Computed values

* alpha-zirconium (P6<sub>3</sub>/mmc): DFT (LDA) N(E) within ~0.2 eV of E<sub>F</sub> 1.041 states/eV per atom, orientationally averaged unscreened plasma frequency 4.190 eV, Drude ħω_p (ab-plane component) 4.010 eV, free-carrier plasma energy in the c direction 4.529 eV, product of resistivity and electron mean free path, averaged over directions 12.10 10⁻¹⁶ Ω m², bulk resistivity × MFP, basal plane 14.29 10⁻¹⁶ Ω m²
* hafnium dichloride (Fm-3m): DFT (LDA) N(E) within ~0.2 eV of E<sub>F</sub> 1.268 states/eV per atom, avg. Fermi velocity v<sub>F</sub> 2.073 10⁵ m/s, orientationally averaged unscreened plasma frequency 3.097 eV, product of resistivity and electron mean free path, averaged over directions 12.01 10⁻¹⁶ Ω m²
* Hf<sub>2</sub>Zr<sub>2</sub>C<sub>3</sub>N (R-3m), under biaxial strain of -1.2% in the (0001) plane: LAK N(E) within ~0.2 eV of E<sub>F</sub> 0.140 states/eV per atom
* TaWMoRu (F-43m): DFT (PBEsol) N(E) within ~0.2 eV of E<sub>F</sub> 0.759 states/eV per atom, avg. Fermi velocity v<sub>F</sub> 4.009 10⁵ m/s, G<sub>VRH</sub> 121.8 GPa, Hill Young's modulus E<sub>H</sub> 320.3 GPa, C<sub>11</sub> 456.9 GPa, C<sub>12</sub> 203.3 GPa
* B2 RuGa (Pm-3m): DFT (r2SCAN) N(E) within ~0.2 eV of E<sub>F</sub> 0.850 states/eV per atom, avg. Fermi velocity v<sub>F</sub> 4.975 10⁵ m/s, orientationally averaged unscreened plasma frequency 7.588 eV, product of resistivity and electron mean free path, averaged over directions 5.856 10⁻¹⁶ Ω m²
* WNbC (R3m): DFT (r2SCAN) N(E) within ~0.2 eV of E<sub>F</sub> 0.554 states/eV per atom, avg. Fermi velocity v<sub>F</sub> 5.135 10⁵ m/s
* Ti<sub>2</sub>Ta<sub>2</sub>VN<sub>5</sub> (I4mm): DFT (PBEsol) N(E) within ~0.2 eV of E<sub>F</sub> 0.494 states/eV per atom
* HfTiNbN3 (I4mm): PBE+rVV10L N(E) within ~0.2 eV of E<sub>F</sub> 0.333 states/eV per atom
* rhodium aluminide (P3m1): optB86b-vdW N(E) within ~0.2 eV of E<sub>F</sub> 0.711 states/eV per atom, avg. Fermi velocity v<sub>F</sub> 4.648 10⁵ m/s
* tantalum(IV) sulfide, freestanding sheet, 2L, θ = 0°, S aligned over a deeper S atom: r2SCAN+rVV10 N(E) within ~0.2 eV of E<sub>F</sub> 0.515 states/eV per atom
* body-centered cubic molybdenum: DFT (PBE) N(E) within ~0.2 eV of E<sub>F</sub> 0.630 states/eV per atom, avg. Fermi velocity v<sub>F</sub> 7.782 10⁵ m/s
* TaHfC2 (P4/mmm), on the lattice of TaNbC2: DFT (PBE) N(E) within ~0.2 eV of E<sub>F</sub> 0.257 states/eV per atom, avg. Fermi velocity v<sub>F</sub> 8.216 10⁵ m/s
* NbRuRhAl (P4mm): DFT (r2SCAN) N(E) within ~0.2 eV of E<sub>F</sub> 0.598 states/eV per atom, avg. Fermi velocity v<sub>F</sub> 4.209 10⁵ m/s, orientationally averaged unscreened plasma frequency 4.855 eV, Drude ħω_p (ab-plane component) 5.046 eV, free-carrier plasma energy in the c direction 4.447 eV, product of resistivity and electron mean free path, averaged over directions 10.90 10⁻¹⁶ Ω m²
* A15 trimolybdenum silicide (Pm-3n): SCAN N(E) within ~0.2 eV of E<sub>F</sub> 0.460 states/eV per atom
* distrontium cuprate (Immm): DFT (PBE) N(E) within ~0.2 eV of E<sub>F</sub> 0.117 states/eV per atom
* W<sub>3</sub>Mo<sub>2</sub> (R-3m): optB86b-vdW N(E) within ~0.2 eV of E<sub>F</sub> 0.498 states/eV per atom
* hcp osmium, at 1.5 gigapascals: DFT (r2SCAN) N(E) within ~0.2 eV of E<sub>F</sub> 0.575 states/eV per atom, avg. Fermi velocity v<sub>F</sub> 8.193 10⁵ m/s
* AlB2-type MgB2 (P6/mmm), +1.6% uniaxial strain along [0001]: DFT (PBE) N(E) within ~0.2 eV of E<sub>F</sub> 0.235 states/eV per atom, avg. Fermi velocity v<sub>F</sub> 8.306 10⁵ m/s, orientationally averaged unscreened plasma frequency 6.964 eV, Drude ħω_p (ab-plane component) 7.207 eV, free-carrier plasma energy in the c direction 6.452 eV, product of resistivity and electron mean free path, averaged over directions 9.211 10⁻¹⁶ Ω m²; vs experimental value: MgB2 (P6/mmm): plasma energy 6.3 eV (roughly, along c, from the spectral weight below 1.7 eV, at room temperature, by ellipsometry and reflectivity, on a single crystal); unstrained MgB2 (P6/mmm): plasma energy 6.3 eV (in the basal plane, 295 K, ellipsometry and reflectivity)
* In<sub>2</sub>NSb (P3m1): DFT (PBEsol) (remark: doubtful) N(E) within ~0.2 eV of E<sub>F</sub> 0.280 states/eV per atom, avg. Fermi velocity v<sub>F</sub> 7.710 10⁵ m/s
* L1₁-ordered PtCu: DFT (LDA) N(E) within ~0.2 eV of E<sub>F</sub> 0.417 states/eV per atom, avg. Fermi velocity v<sub>F</sub> 7.494 10⁵ m/s
* B32 NaIn, under biaxial strain of +2.4% in the (001) plane, other dimensions fixed: DFT (PBEsol) N(E) within ~0.2 eV of E<sub>F</sub> 0.255 states/eV per atom, avg. Fermi velocity v<sub>F</sub> 7.348 10⁵ m/s, orientationally averaged unscreened plasma frequency 3.700 eV, Drude ħω_p (ab-plane component) 3.757 eV, free-carrier plasma energy in the c direction 3.583 eV, product of resistivity and electron mean free path, averaged over directions 28.52 10⁻¹⁶ Ω m²
* Ti<sub>2</sub>CSn MAX phase, +2% [0001] uniaxial strain: DFT (LDA) N(E) within ~0.2 eV of E<sub>F</sub> 0.473 states/eV per atom, strain-induced change in total energy 4.207 meV per atom, uniaxial stress (+ tensile, − compressive) 4.734 GPa
* Ru<sub>3</sub>Ga (I4/mmm): DFT (PBEsol) N(E) within ~0.2 eV of E<sub>F</sub> 1.169 states/eV per atom, avg. Fermi velocity v<sub>F</sub> 3.512 10⁵ m/s
* Hf2TiC2N (P-3m1): DFT (PBEsol) N(E) within ~0.2 eV of E<sub>F</sub> 0.179 states/eV per atom, G<sub>VRH</sub> 202.2 GPa, Hill Young's modulus E<sub>H</sub> 483.3 GPa, C<sub>11</sub> 528.7 GPa, C<sub>12</sub> 132.3 GPa, C<sub>13</sub> 134.2 GPa